r2SCAN+rVV10 predicts that Cs3TlMg2Cl9 [P-3m1] has a cell volume per atom of 28 Å³/atom.

DFT (r2SCAN) gives WTe<sub>3</sub>O<sub>12</sub> [P-1, triclinic] a cell volume per atom of 12 Å³/atom.

DFT (r2SCAN) predicts that Mg<sub>3</sub>Pd<sub>12</sub>Au [P4/mmm, tetragonal] has a cell volume per atom of 15 Å³/atom.

DFT (r2SCAN) predicts that Cu<sub>2</sub>Ag<sub>3</sub> [C2/m, monoclinic] has a cell volume per atom of 15 Å³/atom.

DFT-PBEsol gives Ge<sub>6</sub>MoWCo<sub>4</sub> [I4/mmm, tetragonal] a cell volume per atom of 13 Å³/atom.

DFT (r2SCAN) predicts that ZrSe [Cmcm, orthorhombic] has a cell volume per atom of 20 Å³/atom.

hybrid DFT (HSE06) predicts that Ni7Ge [P-6m2] (+3.6% biaxial strain in the (0001) plane) (remark: doubtful: the cell isn't fully relaxed) has a cell volume per atom of 12 Å³/atom.

Measurements on LaPt5 (P6/mmm) find a volume of 18.42 Å³/atom (diffraction). DFT-PBEsol predicts that LaPt<sub>5</sub> [Cmmm, orthorhombic] has a cell volume per atom of 18 Å³/atom.

DFT (r2SCAN) gives BaYZn<sub>3</sub>GaO<sub>7</sub> [P6<sub>3</sub>mc, hexagonal] a cell volume per atom of 14 Å³/atom.

HSE03 predicts that Sn<sub>2</sub>GeSe<sub>3</sub> [Cm, monoclinic] has a cell volume per atom of 26 Å³/atom.

hybrid DFT (HSE06) gives CuBiHfS4 [Imma] a cell volume per atom of 22 Å³/atom.

DFT (r2SCAN) predicts that Zn<sub>2</sub>SnSiAs<sub>4</sub> [I-4, tetragonal] has a cell volume per atom of 23 Å³/atom.